Calculated properties

- α-SnS in Pnma: SCAN+rVV10 calculated smallest valence-to-conduction band gap at the same k-point 1.453 eV [lab value: smallest direct gap = 1.3 eV (alpha-SnS, orthorhombic Pnma, single crystal, 300 K, spectroscopic ellipsometry)]
- C8H8I4 in P2_1/c: r2SCAN+D3(BJ) calculated smallest valence-to-conduction band gap at the same k-point 2.702 eV
- ZnMgCd4Se5Te in Cm, (001) in-plane biaxial strain of -1%: r2SCAN0+SOC calculated smallest valence-to-conduction band gap at the same k-point 2.450 eV, strain energy per atom 1.232 meV/atom, average in-plane normal stress (+ tensile, − compressive) -0.709 GPa
- Tl2ZrSe3 in P21/m, (010) surface, 8.0 Å film: HSE06 calculated smallest valence-to-conduction band gap at the same k-point 2.648 eV
- Mo2SSeTe2 in R3m, +2.4% biaxial strain in the (0001) plane, other dimensions held: revPBE0 calculated smallest valence-to-conduction band gap at the same k-point 1.883 eV
- ZrS2I2 in P-1: rVV10 calculated smallest valence-to-conduction band gap at the same k-point 1.160 eV
- rubidium barium tantalum oxide (RbBa2TaO5) in Immm: optB88-vdW calculated smallest valence-to-conduction band gap at the same k-point 3.288 eV
- HgNO3I in Pnma: HSE06+D3 calculated smallest valence-to-conduction band gap at the same k-point 3.590 eV
- Hg3CdSTe3 in Pmm2, constrained to the ZnHg3STe3 lattice: HSE06 calculated smallest valence-to-conduction band gap at the same k-point 0.349 eV
- B3 CaO: HSE06 calculated smallest valence-to-conduction band gap at the same k-point 5.368 eV [lab value: CaO (NaCl type, Fm-3m): smallest direct gap = 6.88 eV (single crystal, 2 K, direct gap at X point)]
- CaSiPAs in I2_12_12_1: LDA calculated smallest valence-to-conduction band gap at the same k-point 1.479 eV
- yttrium lead tin oxide (Y2PbSnO6) in R-3, constrained to the La2PbSnO6 lattice: evGW@r2SCAN calculated smallest valence-to-conduction band gap at the same k-point 4.349 eV
- cuprite Cu2O: vdW-DF-cx calculated smallest valence-to-conduction band gap at the same k-point 0.504 eV [lab value: band gap = 2.1 eV (direct)]
- GaAlCu2SSe3 in P1: GW (G0W0 from r2SCAN) calculated smallest valence-to-conduction band gap at the same k-point 1.592 eV
- Al3P2As in Imm2, (001) in-plane biaxial strain of -1.6%: HSE06 calculated smallest valence-to-conduction band gap at the same k-point 2.252 eV
- scandium indium nitride (Sc2InN3) in Immm: B3PW91 calculated smallest valence-to-conduction band gap at the same k-point 3.214 eV
- Bi4Rh4Se3S in R3, uniaxial [11-20] strain of +0.8%: MS0 calculated smallest valence-to-conduction band gap at the same k-point 0.879 eV
- magnesium lanthanum zirconium oxide (MgLa2ZrO6) in R-3, (0001) in-plane biaxial strain of +1.5%: M06-HF calculated smallest valence-to-conduction band gap at the same k-point 13.02 eV, median of the optical transition energies 17.77 eV
- AlGa3NP3 in Amm2: MN12-SX calculated smallest valence-to-conduction band gap at the same k-point 0.373 eV
- CaZrV2O8 in I-4m2, (100) surface, 7.0 Å film: GW (G0W0 from r2SCAN) calculated smallest valence-to-conduction band gap at the same k-point 5.690 eV
- Sn2PbS2Se(110) surface in Cmc2_1, 11.3 Å thick layer: HSE06 (remark: doubtful: the cell's symmetry or starting geometry may have kept it from a lower structure) calculated smallest valence-to-conduction band gap at the same k-point 2.035 eV
- GeH3Cl in Cmc2_1: HSE12 calculated smallest valence-to-conduction band gap at the same k-point 6.677 eV, harmonic mean of the directional hole effective masses 1.533 mₑ
- magnesium copper sulfide (MgCu2S2) in R-3m, constrained to the MgCu2Se2 lattice: HSE06 calculated smallest valence-to-conduction band gap at the same k-point 1.426 eV
- Mg2ZnO3 in Cc, +1.2% biaxial strain in the (001) plane: HSE06 calculated smallest valence-to-conduction band gap at the same k-point 4.025 eV